First-principles data

When C28H18Br4CoF2N2O2 (space group C2) is calculated with r²SCAN+rVV10, the energy above hull (E_hull) is 310 meV atom⁻¹, the energy of cohesion is 5.13 eV per atom and the density ρ is 2.15 g/cm^3.

We ran MACE-MPA-0+D3(BJ) (machine-learned potential) on cubic perovskite strontium metasilicate (+1.5% axial strain in the [110] direction) and found that its mean atomic volume is 10.0 A^3/atom. In the lab, unstrained SrSiO3 (C2/c) shows a volume of 14.87 Å³/atom (293 K, diffraction).

We ran r²SCAN on amorphous Fe₇₁B₂₂W₇ alloy (remark: a learned potential made the glass) and found that its density ρ is 8.508 g/cm^3, its average coordination number is 12.215, its average bond distance is 2.488 Å and its energy of formation is 0.053 eV per atom.

When Sc3CoCu2 (space group P4/mmm) is calculated with MACE-MPA-0 (machine-learned potential), the bulk modulus B_0 is 88 GPa.

When BaLaPd2Zn2 (space group P-3m1) is calculated with r²SCAN, the barium 5d density of states at the Fermi energy per eV per barium atom is 0.90, the lanthanum 5d density of states at the Fermi energy per eV per lanthanum atom is 1.36, the lanthanum 4f density of states at the Fermi energy per eV per lanthanum atom is 0.10, the palladium 4d density of states at the Fermi energy per eV per palladium atom is 0.14 and the zinc 3d density of states at the Fermi energy per eV per zinc atom is 0.008.

When Ta5NbRu4 (space group C2/m) is calculated with r²SCAN, the ω_p is 3.53 eV, the root-mean-square Fermi velocity is 3.28 ×10⁵ m/s, the product of resistivity and mean free path is 15.3 ×10⁻¹⁶ Ω m², the lowest Drude plasma frequency is 2.82 eV, the largest intraband plasma frequency is 4.27 eV and the ρλ product along the best axis is 10.8 ×10⁻¹⁶ Ω m².

When negative charge carriers (e⁻) in α-zirconium sulfate is calculated with HSE06 + spin-orbit coupling, the thermoelectric power at 900 K and a carrier density of 1e+18 cm⁻³ is -767 μV/K, the thermoelectric power at 900 K and a carrier density of 1e+19 cm⁻³ is -568 μV/K, the thermoelectric power at 900 K and a carrier density of 1e+20 cm⁻³ is -370 μV/K and the thermoelectric power at 900 K and a carrier density of 1e+21 cm⁻³ is -174 μV/K.

We ran r²SCAN on RbK₂RhH₆ (space group Fm-3m, #225) and found that its energy above hull (E_hull) is 18 meV atom⁻¹, its energy of cohesion is 2.58 eV per atom and its density ρ is 2.94 g/cm^3.